Computed values

[r²SCAN] Mg3ZnIn2 (space group P4/mmm), (001)-oriented surface, terminated by In over Mg: work function Φ = 4.21 eV
[r²SCAN+rVV10] C3H6KO7P (space group P212121), (001) surface, ending in H over half a plane of H, O (out of CO), H, C (out of CO), half a plane of H and CP: surface energy γ = 0.29 J/m²
[RPA@r²SCAN] LiNbO3-type ZnTiO3 (space group R3c): formation energy = -2.60 eV per atom [observed: ZnTiO3 (R-3): formation enthalpy -309.1 kcal/mol (298 K)]
[r²SCAN] ZrNiCuAl (space group P6_3mc): density of states at the Fermi level = 0.52 per eV per atom
[r²SCAN+rVV10] K4La3UTe8 (space group R-3m): energy above the convex hull = 0.0 meV/atom, cohesive energy = 4.27 eV per atom, mass density = 4.99 g/cm3, SOC-corrected formation energy = -1.606 eV per atom
[r²SCAN with HSE06 band edges] NaPbB5O9 (space group P21/c), N on O's site, site 4e at 0.43 0.63 0.73, in the growth that favours it most: formation energy (charge +3, Fermi level at VBM) = 0.87 eV, formation energy (charge +2, Fermi level at VBM) = 1.19 eV, formation energy (charge +1, Fermi level at VBM) = 2.01 eV, formation energy (charge 0, Fermi level at VBM) = 2.92 eV, formation energy (charge -1, Fermi level at VBM) = 4.56 eV
[r²SCAN shifted to the HSE06 gap] Rb2Cu(CO3)2 (space group C2/m): static refractive index n(0) = 1.64, ε∞ = 2.70, 589 nm refractive index = 1.69, zero-frequency electronic birefringence Δn(0) = 0.299, birefringence (λ = 589 nm) = 0.378, Abbe number (νd) = 16
[r²SCAN] SrSO4 (strontium sulfate) (space group P6_422), at T = 300 K: cubic-to-harmonic force ratio in percent at classical thermal displacements = 13
[r²SCAN+U] Sc2CrVO6 (space group R3), at 600 K: cubic-to-harmonic force ratio in percent at classical thermal displacements = 21, percentage of the inverse lifetime of heat-carrying phonons due to four-phonon collisions = 6, percentage contribution of tunneling to thermal conductivity = 11
[r²SCAN+U] NiWO4 (space group C2/m): modulus of rigidity (G) = 55.6 GPa, E = 148 GPa, Poisson's ratio σ = 0.33, mass density = 6.84 g/cm3, incompressibility K = 145 GPa, Ranganathan–Ostoja-Starzewski anisotropy index = 0.44 [observed: NiWO4 (monoclinic wolframite, P2/c): bulk modulus 137 GPa (powder, high-pressure synchrotron XRD)]
[r²SCAN] Sc6Mg5Ag (space group Cmmm): Sc 3d orbital occupancy per atom = 2.0, barycentre of the filled part of the Sc 3d band referenced to the Fermi energy = -1.04 eV, Ag 4d orbital occupancy per atom = 9.7, barycentre of the filled part of the Ag 4d band referenced to the Fermi energy = -5.10 eV
[Boltzmann equation in r²SCAN] β-aluminum titanate (space group Cmcm): relative coherence contribution to the lattice thermal conductivity at room temperature (BTE, r2SCAN) = 6.70 %, average phonon linewidth-to-frequency ratio at room temperature from the Boltzmann transport equation with r2SCAN = 2.42 %